{"compound": "bcc Ar", "space_group": "Im-3m", "system": "at 4 GPa", "method": "HSE06+BSE", "lowest direct exciton binding energy [eV]": 1.586, "E_opt (first bright exciton) [eV]": 9.247, "refractive index at 589 nm including excitonic effects": 1.551, "measured": "Ar (solid, Fm-3m) at ambient pressure: exciton binding energy = 2.08 eV (20 K, n = 1 exciton, including central cell correction, vacuum ultraviolet reflectance), refractive index = 1.291 (at 589 nm, 20 K)"}
{"compound": "MgHfF6", "space_group": "Fm-3m", "method": "HSE06+BSE", "lowest direct exciton binding energy [eV]": 3.632, "E_opt (first bright exciton) [eV]": 7.061, "refractive index at 589 nm including excitonic effects": 1.474}
{"compound": "rutile MgF2", "space_group": "P42/mnm", "system": "biaxially strained by +1% in the (110) plane", "method": "G0W0+BSE", "lowest direct exciton binding energy [eV]": 1.651, "E_opt (first bright exciton) [eV]": 9.969, "refractive index at 589 nm including excitonic effects": 1.381, "measured": "unstrained MgF2 (rutile, P42/mnm): refractive index = 1.378"}
{"compound": "MgC2", "space_group": "P42/mnm", "system": "biaxially strained by +0.5% in the (001) plane", "method": "HSE06+BSE", "lowest direct exciton binding energy [eV]": 0.452, "refractive index at 589 nm including excitonic effects": 2.102}
{"compound": "CSe2", "space_group": "Pa-3", "method": "G0W0+BSE", "lowest direct exciton binding energy [eV]": 1.778, "E_opt (first bright exciton) [eV]": 3.184, "refractive index at 589 nm including excitonic effects": 2.061}
{"compound": "bcc SF6", "space_group": "Im-3m", "system": "at 8 GPa", "method": "HSE06+BSE", "lowest direct exciton binding energy [eV]": 3.998, "E_opt (first bright exciton) [eV]": 7.456, "refractive index at 589 nm including excitonic effects": 1.454}
{"compound": "Ba2GdSbO6", "space_group": "Fm-3m", "method": "HSE06+BSE", "remark": "doubtful", "lowest direct exciton binding energy [eV]": 0.711, "refractive index at 589 nm including excitonic effects": 2.042}
{"compound": "SO2", "space_group": "Aea2", "system": "-2% uniaxial strain along [010]", "method": "G0W0+BSE", "lowest direct exciton binding energy [eV]": 4.084, "E_opt (first bright exciton) [eV]": 3.532, "refractive index at 589 nm including excitonic effects": 1.522, "measured": "SO2 (Aea2): refractive index = 1.48 (film, at 670 nm, 85 K, two-angle laser interferometry)"}
{"compound": "Lu2Si2O7", "space_group": "C2/m", "method": "HSE06+BSE", "remark": "doubtful", "lowest direct exciton binding energy [eV]": 1.039, "E_opt (first bright exciton) [eV]": 5.497, "refractive index at 589 nm including excitonic effects": 1.845, "measured": "Lu2Si2O7 (C2/m): refractive index = 1.74 (Ce-doped)"}
{"compound": "CBrAs", "space_group": "R3m", "method": "HSE06+BSE", "lowest direct exciton binding energy [eV]": 2.661, "E_opt (first bright exciton) [eV]": 3.306}
{"compound": "monoclinic WZnO4", "system": "-2% strain applied along the [010] axis", "method": "HSE06+BSE", "lowest direct exciton binding energy [eV]": 0.431, "E_opt (first bright exciton) [eV]": 4.147, "refractive index at 589 nm including excitonic effects": 2.340, "measured": "unstrained WZnO4 (P2/c): refractive index = 2.19 (single crystal, at 633 nm)"}
{"compound": "GeTiO3", "space_group": "P21/m", "method": "HSE06+BSE", "lowest direct exciton binding energy [eV]": 0.485, "E_opt (first bright exciton) [eV]": 2.928, "refractive index at 589 nm including excitonic effects": 2.439}
{"compound": "C3H9ClPb", "space_group": "P21/m", "method": "HSE06+BSE", "lowest direct exciton binding energy [eV]": 1.090, "E_opt (first bright exciton) [eV]": 4.090, "refractive index at 589 nm including excitonic effects": 1.862}
{"compound": "C2H8ClNOSn", "space_group": "P-1", "method": "G0W0+BSE", "lowest direct exciton binding energy [eV]": 1.517, "E_opt (first bright exciton) [eV]": 4.285, "refractive index at 589 nm including excitonic effects": 1.705}
{"compound": "TiLi2F6", "space_group": "P-31m", "system": "[0001]–[1-100] shear strain: +2.25%", "method": "HSE06+BSE", "lowest direct exciton binding energy [eV]": 3.303, "E_opt (first bright exciton) [eV]": 4.794, "refractive index at 589 nm including excitonic effects": 1.666}
{"compound": "SrSiTeO6", "space_group": "P-6c2", "method": "HSE06+BSE", "lowest direct exciton binding energy [eV]": 1.201, "refractive index at 589 nm including excitonic effects": 1.874}
{"compound": "Ta2O5", "space_group": "P-1", "system": "constrained to the V2O5 lattice", "method": "G0W0+BSE", "lowest direct exciton binding energy [eV]": 0.792, "E_opt (first bright exciton) [eV]": 4.801, "refractive index at 589 nm including excitonic effects": 2.007, "measured": "unstrained Ta2O5 (phase not stated): refractive index = 2.24 (single crystal, at 514.5 nm)"}
{"compound": "SrWO4", "space_group": "P2/c", "method": "HSE06+BSE", "lowest direct exciton binding energy [eV]": 1.424, "E_opt (first bright exciton) [eV]": 3.643, "refractive index at 589 nm including excitonic effects": 2.102, "measured": "SrWO4 (I41/a): refractive index = 1.8719 (at 589 nm, along c)"}
{"compound": "wolframite-type TaScO4", "space_group": "P2/c", "method": "G0W0+BSE", "lowest direct exciton binding energy [eV]": 0.699, "E_opt (first bright exciton) [eV]": 5.493, "energy at which optical absorption first reaches 10 per micrometre [eV]": 5.382, "power reflection coefficient at 589 nm [%]": 14.84, "RI at 589 nm": 2.253}
{"compound": "MnMg7O8", "space_group": "P4/mmm", "system": "-1% strain applied along the [110] axis", "method": "HSE06+BSE", "lowest direct exciton binding energy [eV]": 0.853, "power reflection coefficient at 589 nm [%]": 7.734, "RI at 589 nm": 1.770}
{"compound": "NbNa7O6", "space_group": "R3", "method": "G0W0+BSE", "lowest direct exciton binding energy [eV]": 1.682, "E_opt (first bright exciton) [eV]": 3.826, "refractive index at 589 nm including excitonic effects": 1.909}
{"compound": "NaH3N3C3O3Cl", "space_group": "R3m", "system": "biaxially strained by -1.5% in the (0001) plane", "method": "G0W0+BSE", "lowest direct exciton binding energy [eV]": 3.642, "E_opt (first bright exciton) [eV]": 7.431, "refractive index at 589 nm including excitonic effects": 1.558}
{"compound": "GeF4", "space_group": "I-43m", "system": "at a pressure of 4 GPa", "method": "HSE06+BSE", "lowest direct exciton binding energy [eV]": 2.590, "E_opt (first bright exciton) [eV]": 5.991, "refractive index at 589 nm including excitonic effects": 1.490}
{"compound": "m-ZrO2", "system": "[100]–[010] shear strain: +6.75%", "method": "HSE06+BSE", "lowest direct exciton binding energy [eV]": 0.488, "E_opt (first bright exciton) [eV]": 4.856, "refractive index at 589 nm including excitonic effects": 2.295, "measured": "unstrained ZrO2 (baddeleyite, P21/c): refractive index = 2.19 (mineral, biaxial)"}
{"compound": "zircon-type VYO4", "system": "biaxially strained by -3% in the (001) plane", "method": "HSE06+BSE", "lowest direct exciton binding energy [eV]": 0.929, "refractive index at 589 nm including excitonic effects": 2.137, "measured": "unstrained VYO4 (I41/amd): refractive index = 1.97 (at 800 nm)"}
{"compound": "LiNbO3-type TiZnO3", "method": "HSE06+BSE", "lowest direct exciton binding energy [eV]": 0.616, "E_opt (first bright exciton) [eV]": 4.129, "refractive index at 589 nm including excitonic effects": 2.360}
{"compound": "CaB2SiO6", "space_group": "R-3", "system": "biaxially strained by -1% in the (11-20) plane", "method": "HSE06+BSE", "lowest direct exciton binding energy [eV]": 1.327, "E_opt (first bright exciton) [eV]": 7.017, "refractive index at 589 nm including excitonic effects": 1.789}
{"compound": "Mg5Zn2O7", "space_group": "I4/mmm", "system": "at 2.5 GPa", "method": "HSE06+BSE", "lowest direct exciton binding energy [eV]": 0.529, "E_opt (first bright exciton) [eV]": 5.042, "refractive index at 589 nm including excitonic effects": 1.848}
{"compound": "Kr", "space_group": "Im-3m", "system": "at a pressure of 4 GPa", "method": "HSE06+BSE", "lowest direct exciton binding energy [eV]": 0.981, "E_opt (first bright exciton) [eV]": 8.013, "refractive index at 589 nm including excitonic effects": 1.681, "measured": "Kr (solid, Fm-3m) at ambient pressure: exciton binding energy = 1.5 eV (Frenkel exciton, gap minus lowest exciton energy), refractive index = 1.367 (at 589 nm, 67 K)"}
{"compound": "ZnPbRb2F6", "space_group": "Fm-3m", "system": "at a pressure of 7.5 GPa", "method": "HSE06+BSE", "lowest direct exciton binding energy [eV]": 1.044, "E_opt (first bright exciton) [eV]": 5.242, "refractive index at 589 nm including excitonic effects": 1.730}
{"compound": "GaBiTa2O8", "space_group": "Cm", "system": "on the lattice of InGaTa2O8", "method": "HSE06+BSE", "lowest direct exciton binding energy [eV]": 0.628, "E_opt (first bright exciton) [eV]": 3.546, "refractive index at 589 nm including excitonic effects": 2.304}
{"compound": "Cl", "space_group": "Cmce", "system": "at 6 GPa", "method": "G0W0+BSE", "lowest direct exciton binding energy [eV]": 1.661, "E_opt (first bright exciton) [eV]": 5.144, "refractive index at 589 nm including excitonic effects": 2.077}